{"compound": "ScHf2Ir4Zn", "space_group": "R-3m", "method": "r2SCAN meta-GGA", "field gradient Vzz (Sc) [×10²¹ V/m²]": -0.20, "field gradient's asymmetry (Sc)": 0.00, "quadrupole coupling size (Sc) [MHz]": 1.06, "highest NQR line (Sc) [MHz]": 0.228, "field gradient Vzz (Hf) [×10²¹ V/m²]": 1.57, "field gradient's asymmetry (Hf)": 0.00}
{"compound": "Ta3Mo2Rh", "space_group": "Cmmm", "method": "r2SCAN meta-GGA", "calculated band gap [eV]": 0.00}
{"compound": "Cs2K2BeAs2", "space_group": "R-3m", "method": "r2SCAN+rVV10", "electron mass (in the ab plane) [m_e]": 0.40, "electron mass (along c) [m_e]": 0.30}
{"compound": "ZrS3 (zirconium trisulfide)", "space_group": "P2_1/m", "method": "GFN1-xTB (tight binding)", "remark": "doubtful: it relaxed to a cell whose proportions differ from the given one's by over 8%", "mean electron mass [m_e]": 0.88}
{"compound": "ZrTi2Ni3Si3", "space_group": "P3m1", "system": "+3% biaxial strain in the (0001) plane", "method": "MACE-MPA-0 (machine-learned potential)", "volume [Å³/atom]": 15.7}
{"compound": "Ca3Mg5F16", "space_group": "P2/c", "system": "ion: Mn2+", "method": "a hybrid's calculation of manganese's light (HSE06 ΔSCF on r2SCAN+U's structure, scaled to measurement)", "energy of Mn²⁺'s emission [eV]": 2.45}
{"compound": "ZnIn6Sn2", "space_group": "C2/m", "method": "r2SCAN meta-GGA", "field gradient Vzz (Zn) [×10²¹ V/m²]": -3.75, "field gradient's asymmetry (Zn)": 0.76, "quadrupole coupling size (Zn) [MHz]": 11.1, "highest NQR line (Zn) [MHz]": 3.04, "field gradient Vzz (Sn) [×10²¹ V/m²]": -5.40, "field gradient's asymmetry (Sn)": 0.52}
{"compound": "ScHf2NiIr2Al3", "space_group": "Amm2", "system": "(011) surface, ending in half a plane of Al over HfNiAl, Al and Ir", "method": "r2SCAN meta-GGA", "work function [eV]": 4.27}
{"compound": "CaTiGe3", "space_group": "P63/mmc", "method": "r2SCAN meta-GGA", "remark": "metallic, and in good metals electrons carry most of the heat", "bulk over shear modulus": 1.91, "longitudinal sound speed [km/s]": 5.24, "transverse sound speed [km/s]": 2.91, "mean sound speed [km/s]": 3.24, "Debye temperature [K]": 356, "minimum lattice thermal conductivity [W/(m K)]": 0.84}
{"compound": "NaAgTlGaPo4", "space_group": "I-4", "method": "HSE06 with spin-orbit coupling", "inversion energy by HSE06 (negative if inverted) [eV]": -0.68}
{"compound": "La3Pd2Ge7", "space_group": "P2/m", "method": "r2SCAN meta-GGA", "width of hyperbolic range [eV]": 0.00, "mean interband ε2 from 800 to 2500 nm": 41}
{"compound": "Co5Al4Ge", "space_group": "P4/mmm", "method": "GGA-PBEsol", "lowest optical phonon at the zone centre (negative if imaginary) [cm⁻¹]": 91.26}